Formula	Space group	System	Functional	Remark	Result	expt.
Zn₄Ca₃Sr₃	Amm2	-	DFT-r2SCAN	-	colour CIELAB (L*) 89; colour CIELAB (a*) 1; colour CIELAB (b*) 0.00; colour CIELAB (C*) 1	-
marcasite-type OsSb₂	-	r2SCAN-optimized structure	CAM-B3LYP	-	calculated band gap 3.20 eV	optical gap 0.21 eV (at 298 K, by diffuse reflectance)
PdPtCu2	Fm-3m	-	DFT-r2SCAN	-	interband ε2 (0.5 eV) 45; interband ε2 (0.75 eV) 31; interband ε2 (1 eV) 23; interband ε2 (1.25 eV) 24; interband ε2 (1.5 eV) 23; interband ε2 (2 eV) 20	-
PaNdO₄	R3̄m	-	DFT-r2SCAN	-	volume 13.8 Å³/atom	-
cubic CdTe(110)/rhombohedral KErTe₂(101̄4) junction	-	-	r2SCAN+rVV10 with HSE06 band edges	4f levels left out	valence offset (film less substrate) -0.435 eV; conduction offset (film less substrate) -0.790 eV	-
BaTe₄O₉	C2/c	-	PBE0	-	calculated band gap 5.11 eV	-
PaCuBO₅	C2/c	-	DFT-r2SCAN	-	nearest neighbours (B–O) 1.48 Å; nearest neighbours (Cu–O) 1.93 Å; nearest neighbours (Pa–O) 2.06 Å	-
MnHg₇Cs₈H₈F₄₈	Cm	-	DFT-HSE06	-	calculated band gap 1.77 eV	-
In₂TeO₆	P321	free carriers (electrons)	r2SCAN+SOC	-	Seebeck coefficient at 300 K (doping 1e+18 per cm³) -312 μV/K; Seebeck coefficient at 300 K (doping 1e+19 per cm³) -135 μV/K; Seebeck coefficient at 300 K (doping 1e+20 per cm³) -35 μV/K	-
BaMg10Ag2	Fmmm	-	DFT-r2SCAN	-	reflectance (450 nm) 76 %; reflectance (550 nm) 78 %; reflectance (633 nm) 79 %; reflectance (650 nm) 79 %	-
Zr2Pt2Zn	P4/mbm	-	DFT-r2SCAN	-	mean Bader basin volume (Zr) 13.6 Å³; mean Bader basin volume (Pt) 24.1 Å³; mean Bader basin volume (Zn) 18.0 Å³	-
chalcopyrite GaAgTe₂	-	-	DFT-HSE06	-	calculated least direct gap 1.25 eV; calculated band gap with spin-orbit coupling 1.02 eV	band gap 1.32 eV, band gap 1.35 eV (chalcopyrite)